The first electron affinity of cobalt is 0.66 eV. What is the first electron affinity of antimony? It is 1.05 eV. The first electron affinity of bismuth is 0.94 eV. The measured first electron affinity of vanadium is 0.53 eV.